Calculated properties

Formula & Symmetry & Case & Theory & Remark & Result & expt. \\
\hline
Zn11AuY & C2/m & - & r2SCAN meta-GGA & - & Drude plasma frequency 5.67 eV; √⟨v_F²⟩ 8.89 ×10⁵ m/s; ρλ 14.3 ×10⁻¹⁶ Ω m²; lowest Drude plasma frequency 5.01 eV; largest principal value of ωp 6.57 eV; resistivity × MFP along the best axis 11.4 ×10⁻¹⁶ Ω m² & - \\
Sn2As2Se5 & P-3m1 & P-3m1 order with 29% unlike pairs & rev-vdW-DF2 & - & volume per atom 25 Å³/atom & - \\
BiSb3O9 & P21/m & Cl on O's site, site 2e at 0.11 0.25 0.99, in equilibrium with the phases into which the crystal would decompose & r2SCAN with HSE06 band edges & further charges may be stable & defect formation energy at the valence band maximum (q = +1) -0.42 eV & - \\
ZnHfF6 & R-3 & - & r2SCAN meta-GGA & - & static dielectric constant κ 7 & - \\
anhydrite (CaSO4) & Cmcm & Na on Ca's site & r2SCAN with HSE06 band edges & further charges may be stable & unpaired electron number in the q = 0 state 1; unpaired electron number in the q = -1 state 0.00 & - \\
wurtzite cadmium monosulfide & P63mc & - & DFT (PBEsol) & without LO-TO splitting & highest phonon wavenumber at q = 0 (without LO–TO splitting) 296 cm⁻¹ & CdS (F-43m): highest zone-centre phonon 246 cm⁻¹ (film, 4.1 nm, 100 K, in situ resonant Raman) \\
SrBa3F8(102) surface & I4/mmm & SrBa3F8 termination above SrBa3F8, from the bulk band edges & HSE06 hybrid DFT & - & E_vac − E_CBM -0.5 eV & - \\
Al4GaSb5 & Imm2 & neutral missing gallium atom (VGa), Ga-rich conditions & r2SCAN+rVV10 & - & E_form 2.9 eV & - \\
tetragonal Mo2B (101) on a rhombohedral MoS2 (0001) substrate & - & - & r2SCAN+rVV10 & this method failed a lab check: work of separation & ideal work of separation 1.53 J m⁻² & - \\
ZnMg4O5(101) surface & C2/m & ZnMg4O5 termination above ZnMg4O5, from the bulk band edges & r2SCAN meta-GGA & - & surface ionization energy 5.2 eV & - \\
RbScS2 & P63/mmc & - & HSE06+BSE & - & EB of the lowest-lying direct exciton 0.595 eV; EX (lowest bright state) 3.068 eV; index of refraction n at a wavelength of 589 nm accounting for electron-hole attraction 2.605 & - \\
Mg3Al14O24 & Cm & Cl on O's site, site 2a at 0.27 0 0.63, in the growth that favours it most & r2SCAN with HSE06 band edges & further charges may be stable & defect formation energy at the valence band maximum (q = +1) -2.37 eV; defect formation energy at the valence band maximum (q = -1) 10.62 eV & - \\
BaIrIn2 & Cmcm & - & r2SCAN meta-GGA & - & elastic constant C44 30.3 GPa; elastic constant C55 53.0 GPa; elastic constant C66 25.3 GPa & - \\
elemental silicon & C2/m & - & PET-OMat-S (machine-learned potential) & - & isotropic average of the lattice thermal conductivity tensor at room temperature 57.64 W/m·K; direction-averaged lattice contribution to the thermal conductivity at room temperature with every element isotopically pure 59.72 W/m·K & Si (diamond, Fd-3m): thermal conductivity 1.5 W/(cm K) \\
BiRbSiS4 & P21/c & - & HSE06 hybrid DFT & - & calculated VBM–CBM gap 2.7 eV & - \\
NiBiLaBaO6 & P1 & - & r2SCAN+U & - & elastic constant C45 -2.5 GPa; elastic constant C46 2.6 GPa; elastic constant C56 -1.2 GPa & - \\
Hf2InBiO8 & P2 & - & DD-r2SCANH with spin-orbit coupling & - & bandgap difference (lowest direct − fundamental, DD-r2SCANH) 0.01 eV & - \\
Ga2Zr8C3N3 & P-3m1 & - & r2SCAN meta-GGA & - & interband imaginary permittivity ε″ at 3 eV 10; interband imaginary permittivity ε″ at 5 eV 7.6 & - \\
beta-indium(II) selenide & P63/mmc & - & HSE06 hybrid DFT & - & ε∞ 6.85; refraction index 2.62; birefringence magnitude 0.128; sub-gap reflectivity R 0.200; electronic polarizability volume 9.33 Å³ per formula unit & electronic permittivity 6.7 (β, in the basal plane, 298 K, Lorentz oscillator reflectance fit) \\
SnCuPt2 & P4/mmm & - & r2SCAN meta-GGA & - & bare intraband plasma frequency ħω_p 6.42 eV; unscreened plasma energy (minimum over polarisation directions) 5.35 eV; lowest bulk plasmon energy 15.17 eV; solar absorptivity of the opaque material 41 %; luminous transmittance T_lum for a 10 nm thin film 24 %; spectral extent of optical hyperbolicity 0.00 eV & - \\
Ac2PrCs3Se6 & C2/m & - & r2SCAN+rVV10 & - & heat of formation -2.1 eV/atom & - \\
LaPdGe2 & Cmcm & (001) surface, ending in LaPdGe2 over LaPdGe2 & r2SCAN meta-GGA & - & mean tensile surface stress (τ11 + τ22)/2 1.8 N/m & - \\
SrSnO2 & Pmmn & - & DFT (PBEsol) & - & calculated VBM–CBM gap 1.2 eV & - \\
substitutional Ge on the Si site at the Mo(110)/4H-SiC(0001) interface & - & 1.22 × 10¹⁴ atoms per square centimeter & HSE06 hybrid DFT & an idealized interface; the same calculation in r2SCAN failed its lab check on Si and Ge & energy cost of moving the impurity from the main interface site to an Si site deep inside the 4H polytype of SiC 0.37 eV; energy relative to the main interface site for a dopant substituting for Si in the 3rd atomic layer of 4H-SiC 0.25 eV; substitutional site energy at Si in the 4H-SiC atomic layer nearest the interface, measured from the main interface site 0.00 eV & - \\